We ran r²SCAN+D3(BJ) on AsGaSe2Te (space group R3m, No. 160) (at 8 GPa) and found that its lattice constant a is 3.704 angstrom, its lattice parameter c is 52.83 angstrom, its theoretical density is 6.829 g/cm3, its average nearest-neighbor distance ⟨dNN⟩ is 2.616 angstrom and its average distance from the As site to its 6 nearest neighbors is 2.682 angstrom.

We ran r2SCAN on Lu3AlO6 (space group R3) (at 9 GPa) and found that its lattice constant a is 5.384 angstrom, its lattice parameter c is 13.79 angstrom, its theoretical density is 9.323 g/cm3, its average nearest-neighbor distance ⟨dNN⟩ is 1.983 angstrom and its average distance from the Lu site to its 6 nearest neighbors is 2.216 angstrom.

We ran r2SCAN on Bi3NbO7 (space group C2221) (+0.8% biaxial strain in the (010) plane) and found that its lattice constant a is 7.948 angstrom, its lattice parameter b is 10.84 angstrom, its lattice parameter c is 7.675 angstrom, its theoretical density is 8.356 g/cm3, its average nearest-neighbor distance ⟨dNN⟩ is 2.130 angstrom and its minimum first-shell distance around O is 1.906 angstrom.

We ran B3LYP on the yttrium iron boride Y2Fe14B (space group P4_2/mnm, No. 136) and found that its lattice constant a is 8.903 angstrom and its lattice parameter c is 12.273 angstrom. Measurements on it find a = 8.77, c = 12.04 Å (tetragonal R2Fe14B).

When epsilon-indium sulfide (+0.75% uniaxial strain along [0001]) is calculated with HSE06, the lattice constant a is 6.573 angstrom, the lattice parameter c is 17.80 angstrom, the theoretical density is 4.875 g/cm3, the average nearest-neighbor distance ⟨dNN⟩ is 2.562 angstrom, the minimum first-shell distance around S is 2.562 angstrom and the longest S–X distance (X = first-shell neighbor) is 2.709 angstrom. Experimentally, unstrained In2S3 (I41/amd) has a density of 4.63 g/cm³. Experimentally, unstrained In2S3 (R-3c) has a = 6.561, c = 17.57 Å (diffraction).

When the Cd-Dy compound Cd3Dy (space group I4/mmm, No. 139) (-1.2% uniaxial strain along [110]) is calculated with PBEsol, the lattice constant a is 5.016 angstrom, the lattice parameter c is 7.044 angstrom, the theoretical density is 9.367 g/cm3, the average nearest-neighbor distance ⟨dNN⟩ is 3.064 angstrom, the minimum first-shell distance around Dy is 3.064 angstrom and the longest Dy–X distance (X = first-shell neighbor) is 3.064 angstrom.

When O_F in Hg3S2F2 (space group I2_13, No. 199) (12.5% O) is calculated with r2SCAN, the lattice constant a is 8.171 angstrom, the mean distance between the dopant and its 3 nearest neighbours is 2.327 angstrom and the atomic volume change ΔΩ/Ω0 is -0.450 %.

We ran B3LYP on the barium yttrium zinc oxide BaY2ZnO5 (space group Pnma, No. 62) and found that its lattice constant a is 12.436 angstrom, its lattice parameter b is 5.755 angstrom and its lattice parameter c is 7.164 angstrom. Measurements on BaY2ZnO5 (Pnma) find a = 12.337, b = 5.709, c = 7.07 Å (powder X-ray Rietveld refinement, on the paper's own axes).

We ran optB86b-vdW on the Cs-Ti-Bi compound CsTi3Bi5 (space group P6/mmm, No. 191) and found that its lattice constant a is 5.781 angstrom and its lattice parameter c is 9.365 angstrom.

We ran HSE06 on LiCuZnHfS4 (space group P222, No. 16) (+2% uniaxial strain along [010]) and found that its lattice constant a is 5.376 angstrom, its lattice parameter b is 5.623 angstrom, its lattice parameter c is 5.506 angstrom, its theoretical density is 4.415 g/cm3, its average nearest-neighbor distance ⟨dNN⟩ is 2.372 angstrom and its minimum first-shell distance around Li is 2.410 angstrom.

When Ba2AlBiO6 (space group Fm-3m) is calculated with r2SCAN, the lattice constant a is 8.131 angstrom, the theoretical density is 7.494 g/cm3 and the average nearest-neighbor distance ⟨dNN⟩ is 2.152 angstrom.

When HfZr2S3Te3 (space group Cm, No. 8) is calculated with r²SCAN+D3(BJ), the lattice constant a is 19.71 angstrom, the lattice parameter b is 3.786 angstrom, the lattice parameter c is 6.531 angstrom, the theoretical density is 5.750 g/cm3, the average nearest-neighbor distance ⟨dNN⟩ is 2.645 angstrom and the cell angle beta (conventional cell) is 95.55 degrees.

When the platinum copper phosphide Pt5CuP (space group P4/mmm, No. 123) (+0.75% biaxial strain in the (001) plane) is calculated with r2SCAN, the lattice constant a is 3.901 angstrom, the lattice parameter c is 6.881 angstrom, the theoretical density is 16.97 g/cm3, the average nearest-neighbor distance ⟨dNN⟩ is 2.525 angstrom, the minimum first-shell distance around Cu is 2.758 angstrom and the longest Cu–X distance (X = first-shell neighbor) is 2.786 angstrom.

We ran r2SCAN on the Y-Zr-Zn compound YZrZn2 (space group Fm-3m, No. 225) and found that its lattice constant a is 6.880 angstrom, its theoretical density is 6.342 g/cm3 and its average nearest-neighbor distance ⟨dNN⟩ is 2.979 angstrom.

When defect chalcopyrite zinc aluminum selenide is calculated with PBEsol, the lattice constant a is 5.519 angstrom, the lattice parameter c is 10.83 angstrom, the theoretical density is 4.380 g/cm3, the average nearest-neighbor distance ⟨dNN⟩ is 2.414 angstrom and the mean separation ⟨d⟩ between aluminum and its 4 closest neighbors is 2.407 angstrom. In experiments on ZnAl2Se4 (I-4), a = 5.5, c = 10.9 Å and the density is 4.37 g/cm³ (chalcopyrite type).

We ran rVV10 on Sn2Se3 (space group C2/m) and found that its lattice constant a is 7.111 angstrom, its lattice parameter b is 4.110 angstrom, its lattice parameter c is 9.603 angstrom, its theoretical density is 5.801 g/cm3, its average nearest-neighbor distance ⟨dNN⟩ is 2.852 angstrom and its mean separation ⟨d⟩ between selenium and its 3 closest neighbors is 2.881 angstrom.

When Pd substituting for Au (next to 2 Au and 10 Cu) in Au3Cu13 (space group Amm2) (1 in 6) is calculated with r2SCAN, the lattice constant a is 7.270 angstrom, the lattice parameter b is 7.422 angstrom, the lattice parameter c is 7.472 angstrom, the mean distance between the dopant and its 12 nearest neighbours is 2.631 angstrom and the atomic volume change ΔΩ/Ω0 is -0.704 %.

We ran r²SCAN+D3(BJ) on Ti2TaS5Se (space group P3m1, No. 156) and found that its lattice constant a is 3.410 angstrom, its lattice parameter c is 17.45 angstrom, its theoretical density is 4.877 g/cm3, its average nearest-neighbor distance ⟨dNN⟩ is 2.445 angstrom, its minimum first-shell distance around Ti is 2.413 angstrom and its longest Ti–X distance (X = first-shell neighbor) is 2.424 angstrom.

We ran r2SCAN on the Ta-Ni compound TaNi5 (space group F-43m, No. 216) and found that its lattice constant a is 6.517 angstrom, its theoretical density is 11.38 g/cm3 and its average nearest-neighbor distance ⟨dNN⟩ is 2.429 angstrom.

When Au_Ta in M-type yttrium tantalate (1 in 4) is calculated with r2SCAN, the lattice constant a is 6.913 angstrom, the lattice parameter b is 10.89 angstrom, the lattice parameter c is 5.062 angstrom, the mean distance between the dopant and its 4 nearest neighbours is 1.993 angstrom and the atomic volume change ΔΩ/Ω0 is 0.365 %.

When the cesium rubidium gold phosphide CsRbAuP (space group P2_1/m, No. 11) is calculated with r2SCAN, the lattice constant a is 6.379 angstrom, the lattice parameter b is 6.580 angstrom and the lattice parameter c is 6.740 angstrom.

We ran HSE06 on ordered CaS0.8Se0.2 (space group C2/m, No. 12) and found that its lattice constant a is 13.49 angstrom, its lattice parameter b is 4.065 angstrom, its lattice parameter c is 9.964 angstrom, its theoretical density is 2.848 g/cm3, its average nearest-neighbor distance ⟨dNN⟩ is 2.848 angstrom and its cell angle beta (conventional cell) is 119.5 degrees.

We ran r2SCAN on the Nb-Mo-Ir compound NbMoIr6 (space group P-6m2, No. 187) (+0.8% uniaxial strain along [1-100]) and found that its lattice constant a is 5.564 angstrom, its lattice parameter c is 4.416 angstrom, its theoretical density is 18.92 g/cm3, its average nearest-neighbor distance ⟨dNN⟩ is 2.720 angstrom, its minimum first-shell distance around Ir is 2.708 angstrom and its longest Ir–X distance (X = first-shell neighbor) is 2.839 angstrom.

When the Pt-Ti-Al compound PtTi4Al5 (space group P4/m, No. 83) is calculated with r2SCAN, the lattice constant a is 7.205 angstrom, the lattice parameter c is 3.034 angstrom, the theoretical density is 5.498 g/cm3, the average nearest-neighbor distance ⟨dNN⟩ is 2.678 angstrom, the minimum first-shell distance around Pt is 2.583 angstrom and the longest Pt–X distance (X = first-shell neighbor) is 2.583 angstrom.